Simulation summary

1. HfRh2Ir (P4/mmm): r²SCAN shear modulus 140 GPa, Young's modulus 356 GPa, Poisson ratio 0.27, density 15.8 g/cm³, hydrostatic bulk modulus 259 GPa, universal anisotropy index 0.54
2. Hf4O (Cmce): r²SCAN shear modulus 84 GPa, Young's modulus 212 GPa
3. HoPdIn (P-62m): r²SCAN shear modulus 31.4 GPa, Young's modulus 85.2 GPa, Poisson ratio 0.36, density 10 g/cm³, hydrostatic bulk modulus 97.5 GPa, universal anisotropy index 0.63
4. Sr2Cd3Ga (Cm): r²SCAN shear modulus 22 GPa, Young's modulus 55 GPa
5. ZrAgZn (P63/mmc): r²SCAN shear modulus 43 GPa, Young's modulus 114 GPa
6. Sc4AgAuGa2 (R-3m): r²SCAN shear modulus 42.8 GPa, Young's modulus 111 GPa, Poisson ratio 0.30, density 6.70 g/cm³, hydrostatic bulk modulus 93.8 GPa, universal anisotropy index 0.69
7. pyrochlore samarium zirconate: r²SCAN shear modulus 96.4 GPa, Young's modulus 245 GPa, Poisson ratio 0.27, density 6.60 g/cm³, hydrostatic bulk modulus 178 GPa, universal anisotropy index 0.00; vs expt.: shear modulus 91 GPa (ultrasonic pulse-echo), Young's modulus 220.1 GPa (polycrystal, 100% dense, pulse-echo), Poisson's ratio 0.277 (powder), density 6490 kg/m³, bulk modulus 173 GPa (ultrasonic pulse-echo)
8. Ba2ZnGa3 (Cm): r²SCAN shear modulus 20.9 GPa, Young's modulus 52.0 GPa, Poisson ratio 0.24, density 5.89 g/cm³, hydrostatic bulk modulus 30.9 GPa, universal anisotropy index 2.5
9. double perovskite Y2NiRuO6: r2SCAN+U shear modulus 72.4 GPa, Young's modulus 193 GPa, Poisson ratio 0.33, density 6.37 g/cm³, hydrostatic bulk modulus 187 GPa, universal anisotropy index 0.28
10. Mn2CoGe (Imm2): r²SCAN shear modulus 44 GPa, Young's modulus 117 GPa
11. Ba2AlSi (Amm2): r²SCAN shear modulus 18.6 GPa, Young's modulus 45.9 GPa, Poisson ratio 0.23, density 3.94 g/cm³, hydrostatic bulk modulus 28.1 GPa, universal anisotropy index 0.90
12. Nd2Ni5B4 (C2/m): r²SCAN shear modulus 75.4 GPa, Young's modulus 195 GPa, Poisson ratio 0.29, density 7.66 g/cm³, hydrostatic bulk modulus 157 GPa, universal anisotropy index 0.65
13. Cu3O4 (P21/c): r2SCAN+U shear modulus 49 GPa, Young's modulus 126 GPa
14. Fe2Rh3Ir3 (Pmmm): r²SCAN shear modulus 146 GPa, Young's modulus 372 GPa, Poisson ratio 0.27, density 15.2 g/cm³, hydrostatic bulk modulus 275 GPa, universal anisotropy index 0.55
15. KB21H18 (C2): r²SCAN shear modulus 4.7 GPa, Young's modulus 12.1 GPa, Poisson ratio 0.29, density 1.25 g/cm³, hydrostatic bulk modulus 9.4 GPa, universal anisotropy index 1.4
16. MnC12N4H8Se2Cl2 (P-1): r2SCAN+rVV10 shear modulus 8.1 GPa, Young's modulus 21.0 GPa, Poisson ratio 0.30, density 2.34 g/cm³, hydrostatic bulk modulus 16.2 GPa, universal anisotropy index 2.6
17. CsBa2LaNi8P8 (P4/nmm): r²SCAN shear modulus 38 GPa, Young's modulus 98 GPa
18. La2Ta3O8S2 (Pnnm): r²SCAN shear modulus 70 GPa, Young's modulus 182 GPa
19. Mg6Ir2Au (P-3m1): r²SCAN shear modulus 28.4 GPa, Young's modulus 77.0 GPa, Poisson ratio 0.36, density 7.94 g/cm³, hydrostatic bulk modulus 88.5 GPa, universal anisotropy index 7.7
20. Ni3Ga2 (R-3m): r²SCAN shear modulus 57.8 GPa, Young's modulus 157 GPa, Poisson ratio 0.35, density 8.98 g/cm³, hydrostatic bulk modulus 178 GPa, universal anisotropy index 5.7
21. rock-salt scandium monoselenide (Fm-3m): r2SCAN+rVV10 shear modulus 46 GPa, Young's modulus 118 GPa
22. Sc2FeCo3 (R-3m): r²SCAN shear modulus 42.3 GPa, Young's modulus 115 GPa, Poisson ratio 0.36, density 6.42 g/cm³, hydrostatic bulk modulus 138 GPa, universal anisotropy index 2.6
23. MgCd2Se3 (Imm2): r2SCAN+rVV10 shear modulus 15.3 GPa, Young's modulus 41.8 GPa, Poisson ratio 0.37, density 4.88 g/cm³, hydrostatic bulk modulus 52.7 GPa, universal anisotropy index 1.3
24. LaMg2SnN (P4/mmm): r²SCAN shear modulus 54.6 GPa, Young's modulus 133 GPa, Poisson ratio 0.22, density 5.13 g/cm³, hydrostatic bulk modulus 77.5 GPa, universal anisotropy index 0.97